HISS predicts that trigonal Ga6N2P3As [#156] (+2% biaxial strain in the (0001) plane) has an atomic volume of 17.8 Å3/atom. HSE06 gives trigonal TiWMn4 [#164] an atomic volume of 12.0 Å3/atom. r2SCAN0 predicts that tetragonal MgCdS2 [#123] (at 6 GPa) has an atomic volume of 17.8 Å3/atom. r2SCAN predicts that MnCoNiZn [F-43m] has an atomic volume of 11.7 Å3/atom. r2SCAN+rVV10 predicts that orthorhombic MgCdNi4Ga2 [#65] has an atomic volume of 12.8 Å3/atom. r2SCAN predicts that tetragonal Th2Ni3P4 [#115] has an atomic volume of 16.2 Å3/atom. SevenNet-l3i5 (machine-learned potential) gives trigonal Au2ZrCl6 [#164] (remark: doubtful: it relaxed to a cell whose proportions differ from the given one's by over 8%) an atomic volume of 40.1 Å3/atom. PBEsol gives monoclinic LaCuO2 [#12] an atomic volume of 17.7 Å3/atom. Measurements on LaCuO2 (R-3m) find a volume of 18.10 Å³/atom (diffraction). MACE-MPA-0 (machine-learned potential) predicts that LiMnPO [Pmma] has an atomic volume of 14.8 Å3/atom. r2SCAN+U gives triclinic Cd2FeNpO6 [#2] an atomic volume of 12.9 Å3/atom. r2SCAN predicts that orthorhombic Ca2ZnN [#63] has an atomic volume of 20.4 Å3/atom. r2SCAN+U predicts that monoclinic Ti2VO2(PO4)2 [#14] has an atomic volume of 11.7 Å3/atom. r2SCAN+U+rVV10 gives rhombohedral K2CaMnCl6 [#148] an atomic volume of 26.6 Å3/atom. PBEsol predicts that cubic BaFeO3 [#221] (-1.5% biaxial strain in the (001) plane) has an atomic volume of 11.5 Å3/atom. As measured, unstrained BaFeO3 (R3m) has a volume of 13.08 Å³/atom (293 K, diffraction). PBEsol predicts that monoclinic CaMnS2O8 [#12] has an atomic volume of 12.9 Å3/atom. r2SCAN gives cubic Pd3Ag2S [#213] an atomic volume of 16.1 Å3/atom. r2SCAN predicts that monoclinic KZrVO5 [#15] has an atomic volume of 14.9 Å3/atom. r2SCAN predicts that LiN3 [C2/m] has an atomic volume of 10.7 Å3/atom. r2SCAN+rVV10 gives triclinic Ag2HgSn2Br6 [#2] an atomic volume of 29.0 Å3/atom. r2SCAN gives orthorhombic Fe2IrPt5 [#55] an atomic volume of 14.5 Å3/atom. r2SCAN predicts that monoclinic Ce5PaN6 [#12] has an atomic volume of 16.3 Å3/atom. PBEsol gives monoclinic Na2Li2HfO4 [#12] an atomic volume of 11.9 Å3/atom. r2SCAN gives orthorhombic Ge2Si5C [#25] an atomic volume of 18.0 Å3/atom. GFN1-xTB (tight binding) predicts that trigonal InAl2PAs2 [#156] (+2% uniaxial strain along [0001]) has an atomic volume of 23.4 Å3/atom.